Computed values

tetragonal Cs5KAs2 in No. 123; hybrid DFT (HSE06); computed smallest valence-to-conduction band separation at the same k-point: 0.88 eV
LiBiSb2 in P4/mmm; DFT (PBEsol); total magnetic moment per atom: 0.00 Bohr magnetons per atom
trigonal SrMg2Sb2 in No. 164, -2% biaxial strain in the (0001) plane; DFT (PBEsol); a-axis lattice constant: 4.608 Å; c: 7.861 Å; calculated density: 4.363 g/cc; average distance from each atom to its closest neighbor: 2.925 Å; shortest Sr–neighbor distance in the first coordination shell: 3.329 Å; distance from Sr to its farthest first-shell neighbor: 3.329 Å [measured: unstrained SrMg2Sb2 (Al2CaSi2 type, P-3m1): density 4.2 g/cm³ (X-ray density); unstrained SrMg2Sb2 (P-3m1): a = 4.701, c = 7.822 Å (polycrystal, powder X-ray diffraction)]
monoclinic Sr3PO4N in No. 9; DFT (r2SCAN); total magnetic moment per atom: 0.00 Bohr magnetons per atom
Ti2CSi in P21/m; PET-OMAD-S (machine-learned potential); lowest optical phonon frequency at Γ (imaginary shown as negative): 185.9 cm-1
LiEr3SiS7 in P63; hybrid DFT (HSE06) (remark: 4f levels left out); computed energy band gap: 3.39 eV
tetragonal RbO2; DFT (PBE); formation energy per atom: -0.85 eV per atom [measured: RbO2 (CaC2 type, I4/mmm): formation enthalpy -288 kJ/mol]
tetragonal Si2GeSn in No. 115; DFT (PBEsol); bulk modulus K: 69 GPa
orthorhombic InAlAsSb in No. 25, neutral vacant aluminum site, 32-atom cell, from the pure elements; DFT (PBE); ΔEf: 2.70 eV
tetragonal RbCoO2 in No. 122, transition: Néel; PBE force theorem; θCW (magnetic force theorem): -989 K; force-theorem magnon bandwidth: 222 meV; force-theorem magnon velocity: 70.3 km s⁻¹
rhombohedral RbNa(BH4)2 in No. 166, start: r²SCAN; G0W0@r²SCAN; smallest vertical quasi-particle gap at the G₀W₀ level with an r²SCAN reference: 9.39 eV; difference between the direct and fundamental band gaps (G0W0 from r2SCAN): 0.32 eV
orthorhombic Ba2CuInH4 in No. 38; DFT (r2SCAN); total magnetic moment per atom: 0.00 Bohr magnetons per atom
trigonal GeSSe in No. 156, ultrathin sheet, 3 layers; PBE+D3(BJ); cleavage energy: 0.38 J/m²
orthorhombic SnGeS2 in No. 26; optB86b-vdW; energy of exfoliation: 34.8 meV/Å²
rhombohedral LiYTe2 in No. 166; DFT (PBEsol); formation energy per atom: -1.31 eV per atom
orthorhombic LaSnBr5 in No. 38; hybrid DFT (HSE06); computed smallest valence-to-conduction band separation at the same k-point: 3.33 eV